DFT results

| formula | symmetry | method | calculated E<sub>gap</sub> [eV] | experimental value |
|---|---|---|---|---|
| orthorhombic ZnGeAsP | I2<sub>1</sub>2<sub>1</sub>2<sub>1</sub>, orthorhombic | DFT (r2SCAN) | 1.2 | - |
| triclinic Na<sub>2</sub>LiP<sub>3</sub>O<sub>9</sub>·4H<sub>2</sub>O | P-1, triclinic | hybrid DFT (HSE06) | 7.1 | - |
| tetragonal Na<sub>2</sub>GaAlO<sub>4</sub> | I-4, tetragonal | hybrid DFT (HSE06) | 5.3 | - |
| KBiW2O8 | I-4 | hybrid DFT (HSE06) | 4.3 | - |
| BiSb3SSeTe4 | Cm | DFT (LDA) | 0.5 | - |
| monoclinic Mg(BF<sub>4</sub>)F | C2/c, monoclinic | DD-r²SCANH | 14.6 | - |
| CoC2N2S2 | C2/m | PBEsol+SOC | 0.0 | band gap 3.2 eV (powder, diffuse reflectance) |
| triclinic In<sub>4</sub>B<sub>9</sub>Se<sub>9</sub> | P-1, triclinic | hybrid DFT (HSE06) | 1.7 | - |